Q: What does r2SCAN give for tetragonal Zn2GaPN4 [#121]?
A: The average volume per atom is 11 Å³/atom.

Q: What does r²SCAN+U+rVV10 fit to orders, mean field give for KCoO2 [I-42d]?
A: The MFA antiferromagnetic transition temperature T_N by energy-mapping analysis is 1151 K.

Q: What does r2SCAN give for orthorhombic Ca-Mg-Pd compound CaMg2Pd [#63]?
A: The average volume per atom is 23 Å³/atom.

Q: What does LDA give for tetragonal Ta-Ga compound TaGa3 [#139]?
A: The average volume per atom is 15 Å³/atom.
When TaGa3 (I4/mmm) is measured, the volume is 16.05 Å³/atom (diffraction).